{"compound": "zirconium dioxide (ZrO2)", "space_group": "No. 61", "system": "at the lattice parameters of SnO2", "method": "r²SCAN", "total (electronic + ionic) dielectric constant": 19.4, "experiment": "unstrained ZrO2 (phase not stated): static permittivity = 25"}
{"compound": "ordered SnSe0.5S0.5", "space_group": "No. 26", "method": "r²SCAN and r²SCAN+rVV10", "total (electronic + ionic) dielectric constant": 30.0}
{"compound": "Bi2AlSe2BrCl4", "space_group": "No. 2", "method": "r²SCAN and r²SCAN+rVV10", "total (electronic + ionic) dielectric constant": 17.4}
{"compound": "alpha-potassium nitrate", "method": "PBE0", "total (electronic + ionic) dielectric constant": 4.7, "experiment": "static permittivity = 5 (niter)"}
{"compound": "Mn4Ta2O9", "space_group": "No. 165", "method": "r²SCAN+U and HSE06", "total (electronic + ionic) dielectric constant": 16.1}
{"compound": "β-lutetium borate", "method": "r²SCAN", "total (electronic + ionic) dielectric constant": 11.8}
{"compound": "UWO6", "space_group": "No. 4", "method": "r²SCAN+U", "total (electronic + ionic) dielectric constant": 21.7}
{"compound": "Li6O(PO4)Br", "space_group": "F-43m", "method": "r²SCAN", "total (electronic + ionic) dielectric constant": 9.4}
{"compound": "stibivanite-2M (VSb2O5)", "method": "r²SCAN+U and HSE06", "total (electronic + ionic) dielectric constant": 10.3}
{"compound": "gallium vanadate (GaVO4)", "space_group": "No. 82", "method": "r²SCAN", "total (electronic + ionic) dielectric constant": 5.5}
{"compound": "LaGaN2", "space_group": "No. 33", "method": "r²SCAN", "total (electronic + ionic) dielectric constant": 19.1}
{"compound": "Na2CuTiO4", "space_group": "P-1", "method": "r²SCAN, with HSE06's ε∞", "total (electronic + ionic) dielectric constant": 22.6}
{"compound": "bismuth indate (BiInO3)", "space_group": "No. 62", "method": "r²SCAN", "total (electronic + ionic) dielectric constant": 62.0, "experiment": "BiInO3 (Pnma): static permittivity = 45 (film, impedance analyser)"}
{"compound": "lanthanum sesquisulfide (La2S3)", "space_group": "No. 148", "method": "PBEsol", "total (electronic + ionic) dielectric constant": 14.6, "experiment": "La2S3 (phase not stated): static permittivity = 19.6 (at 1 kHz)"}
{"compound": "Ca2NiSbO6", "space_group": "No. 2", "method": "r²SCAN+U and HSE06", "total (electronic + ionic) dielectric constant": 15.4}
{"compound": "Ca2La2O2S3", "space_group": "No. 12", "method": "PBEsol", "remark": "doubtful: it relaxed to a cell whose proportions differ from the given one's by over 8%", "total (electronic + ionic) dielectric constant": 13.3}
{"compound": "CaNiF6", "space_group": "No. 148", "system": "+4.5% strain along the [1-100] axis, no transverse cell relaxation", "method": "r²SCAN", "total (electronic + ionic) dielectric constant": 5.6}
{"compound": "La2NiMnO6", "space_group": "P21/c", "method": "r²SCAN+U and HSE06", "total (electronic + ionic) dielectric constant": 22.9}
{"compound": "magnesium orthosilicate (Mg2SiO4)", "space_group": "No. 164", "method": "r²SCAN", "total (electronic + ionic) dielectric constant": 7.5, "experiment": "Mg2SiO4 (forsterite, Pnma): static permittivity = 6.2 (298 K)"}
{"compound": "NaYSeTe", "space_group": "No. 24", "system": "(001)-plane biaxial strain: -1.6%", "method": "PBEsol", "remark": "doubtful: it relaxed to a cell whose proportions differ from the given one's by over 8%", "total (electronic + ionic) dielectric constant": 11.5}
{"compound": "SrBi2HfO6", "space_group": "R3", "method": "PBEsol", "total (electronic + ionic) dielectric constant": 37.7}
{"compound": "Li7NbO6", "space_group": "No. 146", "method": "r²SCAN", "total (electronic + ionic) dielectric constant": 13.6}
{"compound": "GaSi3C3N", "space_group": "No. 6", "method": "r²SCAN", "total (electronic + ionic) dielectric constant": 10.2}
{"compound": "ZnYGaSe2STe", "space_group": "No. 1", "method": "PBEsol", "remark": "doubtful", "total (electronic + ionic) dielectric constant": 19.4}
{"compound": "Na3Ca3P2Sb", "space_group": "No. 189", "method": "r²SCAN", "remark": "doubtful", "total (electronic + ionic) dielectric constant": 23.2}
{"compound": "Cd4SrO5", "space_group": "I4/m", "method": "PBEsol", "remark": "doubtful", "total (electronic + ionic) dielectric constant": 23.2}
{"compound": "BeMg3Te4", "space_group": "No. 8", "system": "[010] axis strained uniaxially by -0.5%", "method": "r²SCAN", "total (electronic + ionic) dielectric constant": 7.9}
{"compound": "lanthanum borogermanate stillwellite", "space_group": "No. 144", "method": "r²SCAN", "total (electronic + ionic) dielectric constant": 11.5}
{"compound": "CuInHfSeS2", "space_group": "No. 63", "method": "r²SCAN", "total (electronic + ionic) dielectric constant": 61.5}
{"compound": "Li2Ti4O9", "space_group": "P-3c1", "method": "r²SCANh", "total (electronic + ionic) dielectric constant": 30.0}
{"compound": "RbSrIrH6", "space_group": "F-43m", "system": "on the lattice of CsSrIrH6", "method": "PBEsol", "total (electronic + ionic) dielectric constant": 11.9}
{"compound": "InVO4", "space_group": "I41/amd", "method": "PBEsol", "remark": "doubtful: two programs disagree under PBEsol", "total (electronic + ionic) dielectric constant": 21.1}